CsIn3Te5 [Cm]; r2SCAN+rVV10; crystal density: 5.28 g/cc; cohesive energy per atom: 2.98 eV atom⁻¹
PbF2 [Fm-3m]; LDA (remark: without LO-TO splitting); ω_max(Γ): 259 1/cm [measured: highest zone-centre phonon = 257 cm⁻¹ (300 K, Raman scattering)]
LiFeH2 [R-3m]; r2SCAN; E_form: 0.23 eV atom⁻¹
CoPtO2 delafossite, element: Pt; PBEsol, harmonic; one-dimensional root mean square displacement of platinum atoms at 298 K (PBEsol): 0.053 Å
ThCoBi [F-43m]; HSE06; computed min. direct gap: 1.74 eV
EuGe2-type CaSi2; WC; E_form: -0.45 eV atom⁻¹ [measured: CaSi2 (R-3m): formation enthalpy = -113 kJ/mol (at 298 K, from vapour pressures by Knudsen effusion)]
HfNbC2 [P-3m1]; PBEsol; room-temperature resistivity: 69.1 μΩ·cm
γ-GaSe [R3m], sheet, 2 layers; MACE-MPA-0+D3(BJ) (machine-learned potential); cleavage energy E_cl: 0.34 J/m^2
Hg2SCN [P-1]; r2SCAN+D4 (remark: without LO-TO splitting); ω_max(Γ): 2124 1/cm
Li5Ge2 [Immm]; PBE; mean atomic volume: 18.2 Å3/atom
EuPaCo2H6 [P4/mmm]; r2SCAN; highest magnetic moment on any atom: 6.65 μB; μ_0M_s: 0.22 T; abs(P(E_F)): 38 %
Pd2SnWS4 [I-42m]; r2SCAN+rVV10; net magnetization: 0.00 Bohr magnetons per atom
Bi2S2BrCl [Pmm2]; HSE06; computed band gap: 2.09 eV
CaYCdTl [F-43m]; phonons alone in PBEsol, at 300 K; electron mean free path λ (300 K): 13.6 nm
dhcp La [P63/mmc], (10-12) surface; PBE; WF: 2.92 eV [measured: La (P63/mmc): work function = 3.3 eV (thermal work function)]
LiAl(SO4)2 [P-4]; an optimally tuned hybrid; computed band gap: 10.93 eV